* B2 ScAg: GGA-PBEsol average volume per atom 19.4 A^3/atom [experiment: volume 19.86 Å³/atom (diffraction)]
* orthorhombic LiMgSbO4 [No. 74], temperature: 300: Boltzmann equation in PET-MAD, on a structure that the potential relaxed and DFT didn't average κL at 300 K (MLIP, BTE) 14.92 W m-1 K-1, maximum directional lattice thermal conductivity κ_lat at T = 300 K (BTE with MLIP force constants) 22.83 W m-1 K-1, smallest eigenvalue of κ_lat (ML potential, phonon BTE, T = 300 K) 10.97 W m-1 K-1, lattice thermal conductivity anisotropy ratio κ_max/κ_min at 300 K (BTE, machine-learned potential) 2.08, directionally averaged lattice thermal conductivity κL of the isotopically pure crystal at 300 K from the phonon BTE with an ML potential 15.22 W m-1 K-1, phonon ⟨Γ/ω⟩ at 300 K (MLIP, BTE) 1.2 %
* orthorhombic BaSi [No. 63]: PBE+D3 (remark: doubtful: it includes the strain energy of another functional's geometry) E_f -0.47 eV per atom [experiment: formation enthalpy -100.2 kJ/mol, or -0.5193 eV/atom (powder, Knudsen effusion vapour pressures)]
* monoclinic ordered InGa0.5Al0.5Se3 [No. 6]: r²SCAN+rVV10 crystallographic density Dx 5.22 g/cm^3, energy above the lowest-energy combination of other phases 26 meV per atom, E_coh 3.57 eV per atom
* monoclinic ScTaO4 [No. 4], at the lattice parameters of YTaO4: GGA-PBEsol (remark: doubtful) harmonic mean of the directional hole effective masses 1.911 m_e
* monoclinic CuNiF4 [No. 14]: r²SCAN crystallographic density Dx 5.35 g/cm^3, energy above the lowest-energy combination of other phases 51 meV per atom, E_coh 4.00 eV per atom
* orthorhombic ordered TiNb0.5Ta0.5N2 [No. 65]: r²SCAN+D3(BJ)-ATM+SOC average DOS within approximately ±0.2 eV of the Fermi level 0.419 states/eV per atom
* perovskite KTaO3, (001) in-plane biaxial strain of +2%, no out-of-plane cell relaxation: PBE0 theoretical band gap Eg 4.02 eV [experiment: unstrained KTaO3 (perovskite, Pm-3m): band gap 3.6 eV]